Computed values

crystal; space group; case; observed; theory; remark; result
La3Al5O12; Ia-3d, no. 230; -; -; DFT-r2SCAN; -; calculated E_gap 4.1 eV
TlLaCu2F8; I422, no. 97; -; -; DFT-r2SCAN; -; "energy above hull (E_hull) 47 meV per atom; cohesive energy per atom 4.45 eV/atom; ρ_calc 5.55 g cm⁻³; SOC-corrected formation energy -2.693 eV/atom"
Ba2Hf3O8; C2/m, no. 12; hydrogen in an interstitial position (H_i), in the growth that favours it most; -; r2SCAN with HSE06 band edges; -; midgap formation energy 0.76 eV
YScO2Se; P21/m; Mn on Sc's site; -; r2SCAN with HSE06 band edges; -; "zero-phonon line (ZPL) for electron capture at q = 0 2.08 eV; Franck–Condon shift for electron capture at charge 0 1.53 eV; mean phonon energy of the q → q − 1 electron-capture transition with q = 0 55 meV; lower-bound estimate of the Huang–Rhys parameter S for electron trapping in charge state 0 27.7; classical barrier for nonradiative electron capture in the 0 charge state 0.05 eV"
Zr2Ga3; Fdd2; (011) surface; -; r2SCAN+rVV10; -; surface energy γ 2.1 J/m²
Na3HoBr6; R3; -; -; r2SCAN+rVV10 shifted to the HSE06 gap; 4f levels left out; "absorption threshold for vertical transitions at α = 1 μm⁻¹ 5.87 eV; calculated onset–gap separation (E_onset − E_gap) 0.08 eV; absorption threshold for vertical transitions at α = 10 μm⁻¹ 5.92 eV; direct absorption coefficient at 589 nm 0.00 per μm; ideal solar cell efficiency η (thickness L = 0.5 μm, direct absorption) 0.0 %"
Ba2CaB6O12; R-3c, no. 167; -; -; DFT-r2SCAN; without LO-TO splitting; ω_max(Γ) 1539 1/cm
amorphous As34Ag21Se23S22; -; -; -; r2SCAN+rVV10; "a learned potential made the glass; this method failed its lab check; its conductivities tend to be low"; k_AF (T = 600 K) 0.200 W/(m K)
Cu2Ga2SeS3; C2, no. 5; fluorine on the sulfur site (F_S), site 4c at 0.25 0.24 0.25; -; r2SCAN with HSE06 band edges; -; "(+/-) CTL above the VBM 1.27 eV; (+/-) CTL below the CBM 0.66 eV"
Ni4Pt5; P1, no. 1; -; -; DFT-r2SCAN; -; "net magnetization 0.51 T; spin polarisation P(E_F) -52 %"
Ba3Po2Se; P-3m1, no. 164; -; -; r2SCAN+rVV10; -; "m_h (∥ ab) 0.58 mₑ; hole effective mass along [001] 1.0 mₑ"
Zr4Co3Ni; Pmm2; -; -; DFT-r2SCAN; -; "stiffness matrix element C44 59.5 GPa; stiffness matrix element C55 4.9 GPa; stiffness matrix element C66 69.5 GPa"
TiNb5; Cmmm, no. 65; -; -; DFT-r2SCAN; -; "volume-specific absorption cross-section σ_abs/V of a small sphere in H₂O (400–700 nm) 14 μm²/μm³; volume-specific absorption cross-section σ_abs/V of a small sphere in H₂O (700–1350 nm) 3.8 μm²/μm³"
Sr3Al2P4; Pnnm, no. 58; -; -; r2SCAN+rVV10; -; "rms atomic displacement of strontium per Cartesian direction at 298 K 0.100 Å; rms atomic displacement of aluminum per Cartesian direction at 298 K 0.088 Å; rms atomic displacement of phosphorus per Cartesian direction at 298 K 0.089 Å"
Mg11V5O16; Pm; -; -; r2SCAN+U; -; calculated lowest direct bandgap 2.34 eV
ScZr2C3; Immm, no. 71; spin-orbit: if heavy; -; DFT-r2SCAN; -; ρ(300 K) for 8 nm × 8 nm wire (r2SCAN, SOC-corrected where applicable) 15.9 micro-ohm cm
β-Ga2O3/β-Al0.25In0.5Ga1.25O3 on β-Ga2O3(010); -; -; -; a dielectric-dependent hybrid + spin-orbit coupling; this method failed a lab check: barrier for holes; hole barrier from β-Ga2O3 into β-Al0.25In0.5Ga1.25O3 -0.153 eV
Li3Mn(PO4)2; C2/c, no. 15; -; -; r2SCAN+U; -; "hole eff. mass (b direction) 2.2 mₑ; effective mass of holes at 7° to the c-axis 3.6 mₑ; hole effective mass at 7 degrees from the direction perpendicular to the bc plane 8.4 mₑ"
YPdPt2Ga2; P-3m1, no. 164; -; -; DFT-r2SCAN; -; volume 17 Å3/atom
K3(CO3)F; R-3c, no. 167; -; -; DFT-r2SCAN; -; "average phonon frequency of the K atoms 135 1/cm; average phonon frequency of the C atoms 976 1/cm; average phonon frequency of the O atoms 448 1/cm; average phonon frequency of the F atoms 225 1/cm"
Tl2HfBr5Cl; I4mm, no. 107; -; -; r2SCAN+rVV10; -; "zz component of the Tl electric-field-gradient tensor in its principal axis system 2.13 ×10²¹ V/m²; Tl-site field-gradient asymmetry parameter 0.11; zz component of the Hf electric-field-gradient tensor in its principal axis system -7.78 ×10²¹ V/m²; Hf-site field-gradient asymmetry parameter 0.00; absolute value of eQV_zz/h at the hafnium nucleus 634 MHz; maximum hafnium nuclear quadrupole resonance (NQR) frequency 136 MHz"
NbO-type tungsten mononitride; -; -; WN (P-6m2): volume = 10.23 Å³/atom (diffraction); DFT-r2SCAN; -; volume 11 Å3/atom
As2O3; P21; at 300 K; -; r2SCAN+rVV10; -; κ_lat (b axis) 2.3 W/(m K)
Cu3Si2; R-3m, no. 166; -; -; DFT-PBEsol; -; E_form 0.0 eV/atom